Calculated properties

1. RbBiZn2Br8 [R-3]: r2SCAN+rVV10 electrons per atom (filled shells, Rb 4p) 6.0, band centre from the valence band top (filled shells, Rb 4p) -9.63 eV, electrons per atom (filled shells, Bi 6s) 2.0, band centre from the valence band top (filled shells, Bi 6s) -9.93 eV, electrons per atom (filled shells, Bi 6p) 2.0, electrons per atom (filled shells, Zn 3d) 10
2. PuCuLa2S5 [Cmc21]: DFT-r2SCAN sizes of spin moments (with spin-orbit coupling, Pu) 4.45 μB, net spin moment (with spin-orbit coupling) 4.80 μB per formula unit
3. PdAg2Br8 [C2/m]: r2SCAN+rVV10 exfoliation energy 10.9 meV/Å², exfoliation energy 67 meV/atom, exfoliation energy from a better stacking 11.4 meV/Å², layer ionisation energy 6.77 eV
4. CoTi2 [Fd-3m], u: 6.6, double counting: fixed, bands: pbesol, kelvin: 600: PBEsol+DMFT at 600 K with U = 6.6 eV and a fixed double counting magnetic ions' share of the states at the poorer edge of the gap by DMFT, taken as 0 if there is no gap or a wide band sets it 0.00 %
5. InPd2Y [Fm-3m], indium–yttrium anti-site defect pair, charge: 0: DFT-r2SCAN energy to exchange two nearby atoms 1.22 eV
6. LiInS2 [I41/amd]: DFT-PBEsol bulk modulus 54 GPa
7. Cs3PaPu2Se6 [C2/m]: r2SCAN+rVV10 calculated band gap 0.00 eV
8. Co2Nb [Immm]: AM05 density of states within about 0.2 eV of the Fermi level 1.370 states/eV per atom, mean Fermi velocity 2.396 10⁵ m/s, spin polarisation near the Fermi level -40.24 %, largest spin moment on one atom 0.803 μB
9. Ba5As2O2 [Ima2]: HSE06 with spin–orbit coupling undoped Seebeck coefficient (900 K) -603 μV/K
10. PuTh3Sr4N8 [R-3m]: DFT-r2SCAN nearest neighbours (Pu–N) 2.44 Å, nearest neighbours (Th–N) 2.48 Å, nearest neighbours (Sr–N) 2.75 Å
11. monolayer PbI2 on Ti(10-10): r2SCAN+rVV10 with HSE06 band edges (remark: the sheet didn't stay whole; this method failed a lab check: a barrier's change between two contacts, against spectra) hole barrier 1.89 eV
12. c-hafnium(IV) nitride, +3% uniaxial strain along [110]: DFT-r2SCAN volume 10.9 Å³/atom; vs experiment: unstrained Hf3N4 (I-43d): volume 10.75 Å³/atom (diffraction)
13. In5La6Ge [Cmmm]: DFT-r2SCAN plasma frequency 3.05 eV, rms Fermi velocity 3.76 ×10⁵ m/s, resistivity times mean free path 22.9 ×10⁻¹⁶ Ω m², lowest plasma frequency 2.53 eV, highest plasma frequency 3.31 eV, resistivity times mean free path along best axis 19.9 ×10⁻¹⁶ Ω m²
14. In2Ba3O5Se [P4/mmm]: DFT-r2SCAN strongest infrared line 241 cm-1, strongest infrared line's intensity 2013 km/mol, total infrared intensity 7152 km/mol, highest polar longitudinal frequency 721 cm-1
15. MgCu3Al2 [P4/mmm]: DFT-r2SCAN resistivity times mean free path along worst axis 12.5 ×10⁻¹⁶ Ω m²
16. Nd7O5(SeO3)4Cl3 [P-1]: DFT-r2SCAN nearest neighbours (Se–O) 1.67 Å, nearest neighbours (Nd–O) 2.32 Å, nearest neighbours (Nd–Cl) 2.90 Å
17. TaNO [C2/m], -4.5% uniaxial strain along [001]: DFT-r2SCAN lowest optical phonon at the zone centre (negative if imaginary) 47.68 cm⁻¹, mean electronic relative permittivity 6.803, long-wavelength refractive index (mean over directions) 2.608
18. GaNa2CsF6 [R3]: r2SCAN shifted to the HSE06 gap refractive index at long wavelengths 1.42, electronic permittivity 2.01, refractive index at 589 nm 1.43, birefringence at long wavelengths 0.003, birefringence at 589 nm 0.003, Abbe number 92
19. scandium tellurate [P42/mnm], O_i center, in the growth that favours it most: r2SCAN with HSE06 band edges (remark: further charges may be stable) formation energy with Fermi level in mid gap 2.92 eV
20. ScCuAg [I4mm]: DFT-PBEsol lowest optical phonon at the zone centre (negative if imaginary) 142.8 cm⁻¹, resistivity from phonons at 300 K (in the basal plane) 10.22 μΩ cm, resistivity from phonons at 300 K (along c) 11.71 μΩ cm, electron-phonon coupling constant λ 0.170, electrons' mean free path at 300 K 14.83 nm
21. Ag3Zn2F8 [C2/m]: DFT-r2SCAN energy above hull 93 meV/atom, cohesive energy 3.20 eV/atom, density 5.36 g/cm³
22. Zn5Ca [P6/mmm]: DFT-r2SCAN colour CIELAB (L*) 84, colour CIELAB (a*) -3, colour CIELAB (b*) 0.00, colour CIELAB (C*) 3
23. Zr6Sc3C8 [P-3m1]: DFT-r2SCAN volume 13.9 Å³/atom
24. In2HfGeTe6 [P3]: r2SCAN+rVV10 net moment 0.00 μB/atom
25. C32H16I2N8Sn [P-1]: r2SCAN+rVV10 volume 11.6 Å³/atom
26. Ni6Pt2Fe2CuMn [I4mm]: AM05 density of states within about 0.4 eV of the Fermi level 1.093 states/eV per atom, spin polarisation near the Fermi level -28.34 %, largest spin moment on one atom 3.305 μB
27. Ni6Ba8N7 [C2/c], (0 1 0) surface plane, top layer 2 Ba, then 2 N: DFT-r2SCAN outer atoms move out from slab middle (Ba) -0.31 Å
28. Ga4Mg7Ca3 [C2/m]: DFT-r2SCAN shear modulus 27.1 GPa, Young's modulus 67.2 GPa, Poisson ratio 0.24, density 2.90 g/cm³, hydrostatic bulk modulus 42.4 GPa, universal anisotropy index 0.98
29. MgY2Se4 spinel: r2SCAN+rVV10 rms displacement along one axis at 298 K (Y) 0.104 Å, rms displacement along one axis at 298 K (Mg) 0.111 Å, rms displacement along one axis at 298 K (Se) 0.104 Å
30. Sn2Pd9Ca [P4/mmm]: DFT-r2SCAN (remark: metallic, and in good metals electrons carry most of the heat) bulk over shear modulus 3.16, longitudinal sound speed 4.38 km/s, transverse sound speed 2.07 km/s, mean sound speed 2.33 km/s, Debye temperature 273 K, minimum lattice thermal conductivity 0.73 W/(m K)
31. Pd2Mg2Sr [I4/mmm]: DFT-r2SCAN energy of formation -0.58 eV/atom
32. Al2InP3 [Cc], temperature: 300: DFT-r2SCAN lattice thermal conductivity along c at 300 K by the Boltzmann equation in r2SCAN 25.73 W/(m K)